{"formula": "terbium bismuth selenide (TbBiSe₃)", "sg": "R3m, no. 160", "xc": "a thermal average over PBEsol's bands (fitted to HSE06's)", "electrons' conductivity mass on HSE06's bands [mₑ]": 0.345}
{"formula": "promethium chloride (Pm₂Cl₃)", "sg": "C2/m, no. 12", "xc": "r2SCAN+rVV10 shifted to the HSE06 gap", "refractive index at 589 nm (along b)": 2.03, "refractive index at 589 nm (at 15° from a)": 1.97, "refractive index at 589 nm (at 42° from c)": 2.69}
{"formula": "ordered In₀.₅Al₀.₅Sb", "sg": "P4̄m2, no. 115", "case": "+1.6% biaxial strain in the (001) plane, other dimensions held", "xc": "hybrid DFT (HSE06)", "mean distance to the nearest neighbour [Å]": 2.765, "shortest distance from Al to its first shell of neighbours [Å]": 2.721, "longest distance from Al to its first shell of neighbours [Å]": 2.731}
{"formula": "cesium potassium hafnium selenide (CsKHfSe₃)", "sg": "C2/c, no. 15", "xc": "r2SCAN+rVV10 shifted to the HSE06 gap", "onset of direct absorption at 1 per μm [eV]": 2.80, "theoretical onset above band gap [eV]": 0.18, "onset of direct absorption at 10 per μm [eV]": 3.24, "direct absorption at 589 nm [per μm]": 0.00, "efficiency of an ideal solar cell 0.5 μm thick by direct absorption [%]": 6.6}
{"formula": "rubidium zirconium nitride (RbZr₂N₃)", "sg": "P3̄m1, no. 164", "xc": "hybrid DFT (HSE06)", "theoretical band gap [eV]": 2.51}
{"formula": "Ca-Co-Zn compound CaCoZn", "sg": "Cm, no. 8", "xc": "DFT (r2SCAN)", "log moment slope with log volume": 0.59, "hydrostatic bulk modulus [GPa]": 59.1}
{"formula": "copper tantalum telluride (CuTaTe₂)", "sg": "P2₁/m, no. 11", "xc": "DFT (r2SCAN)", "mean Bader charge (Cu) [e]": 0.14, "mean Bader charge (Ta) [e]": 1.08, "mean Bader charge (Te) [e]": -0.61}
{"formula": "potassium lithium thallium chloride (K₂LiTl₃Cl₆)", "sg": "C2/m, no. 12", "xc": "r2SCAN+rVV10", "distance to the next valence band [eV]": 0.08}
{"formula": "yttrium rhodium hydride (YRhH₃)", "sg": "Cmcm, no. 63", "xc": "DFT (r2SCAN)", "interband ε2 (3 eV)": 8.5, "interband ε2 (5 eV)": 5.1}
{"formula": "SrFe₂OS₂", "sg": "Pmmn, no. 59", "case": "at 300 K", "xc": "DFT (r2SCAN)", "lattice thermal conductivity (a) [W/(m K)]": 5.5, "lattice thermal conductivity (b) [W/(m K)]": 3.9, "lattice thermal conductivity (c) [W/(m K)]": 3.8}
{"formula": "a-HfO₂ covered by largely disordered CaZr, with 2 O/nm² at the interface", "xc": "r2SCAN with HSE06 band edges", "remark": "a learned potential made the glass; doubtful", "hole barrier [eV]": 4.61}
{"formula": "ordered SnSe₀.₅S₀.₅", "sg": "Pmn2₁, no. 31", "xc": "r2SCAN+rVV10 shifted to the HSE06 gap", "theoretical onset above band gap [eV]": 0.45, "onset of direct absorption at 10 per μm [eV]": 1.96, "direct absorption at 589 nm [per μm]": 20, "efficiency of an ideal solar cell 0.5 μm thick by direct absorption [%]": 20.4}
{"formula": "barium niobium oxide (Ba₅Nb₄O₁₅)", "sg": "P3̄m1, no. 164", "xc": "GW (G₀W₀@r2SCAN)", "theoretical least direct gap [eV]": 4.50, "quasiparticle weight at valence top": 0.75, "quasiparticle weight at conduction bottom": 0.79, "theoretical band gap with spin-orbit coupling [eV]": 4.48, "theoretical least direct gap with spin-orbit coupling [eV]": 4.48, "observed": "smallest direct gap = 3.9 eV (powder, diffuse reflectance), band gap = 3.59 eV (powder, UV-vis diffuse reflectance)"}
{"formula": "barium silver aluminum telluride (BaAg₂AlTe₄)", "sg": "I4̄2m, no. 121", "case": "on the lattice of BaAg2AlSe4", "xc": "DFT (r2SCAN)", "mean distance to the nearest neighbour [Å]": 2.626, "mean distance from the Te site to its 3 nearest neighbours [Å]": 2.597}
{"formula": "WRh2", "sg": "Pnma", "xc": "DFT (r2SCAN)", "nearest neighbours (W–Rh) [Å]": 2.66}
{"formula": "PdPt7Sn", "sg": "Imm2", "xc": "MACE-MPA-0 (machine-learned potential)", "volume [Å³/atom]": 16.1}
{"formula": "thallium tungsten chloride (Tl₂WCl₆)", "sg": "I4/mmm, no. 139", "xc": "r2SCAN+U+rVV10", "Neel temperature [K]": 21, "mean field temperature [K]": 27, "Curie Weiss temperature [K]": -31, "magnon bandwidth [meV]": 7.5, "fastest magnon speed [km/s]": 5.8, "slowest magnon speed [km/s]": 3.6}
{"formula": "Cr5Sn2S6", "sg": "P-3m1", "xc": "DFT (r2SCAN)", "density [g/cm³]": 5.00, "energy above competing phases [meV/atom]": 210, "cohesive energy [eV/atom]": 3.81, "states at Fermi level [per eV per atom]": 0.37}
{"formula": "copper titanium niobium oxide (CuTi₅Nb₁₈O₃₆)", "sg": "P1, no. 1", "xc": "r2SCAN+U", "volume [Å³/atom]": 13.1}
{"formula": "Sr-Pd-Ag compound SrPd₄Ag₂", "sg": "I4/mmm, no. 139", "xc": "DFT (r2SCAN)", "permittivity at 633 nm (ε1)": -1.4, "permittivity at 633 nm (ε2)": 14}
{"formula": "titanium niobium aluminum boride (Ti₂NbAlB₈)", "sg": "P6/mmm, no. 191", "xc": "DFT (r2SCAN)", "shear modulus [GPa]": 193, "Young's modulus [GPa]": 459, "Poisson ratio": 0.19, "density [g/cm³]": 4.80, "hydrostatic bulk modulus [GPa]": 242, "universal anisotropy index": 0.57}
{"formula": "Gd₅Ge₃C", "sg": "P6₃/mcm, no. 193", "xc": "DFT (r2SCAN)", "largest spin moment within a sphere [μB]": 7.21, "best other order less best altermagnet [meV per magnetic atom]": -24}
{"formula": "Pnma TiSi (110)/I222 Ag₂BaSnSe₄ (001) interface", "xc": "r2SCAN+rVV10", "shortest distance across [Å]": 2.41, "interface dipole [eV]": -0.80}
{"formula": "CsIrHBr6", "sg": "P1", "xc": "r2SCAN+rVV10", "nearest neighbours (H–Br) [Å]": 1.55, "nearest neighbours (Ir–Br) [Å]": 2.43, "nearest neighbours (Cs–Br) [Å]": 3.59}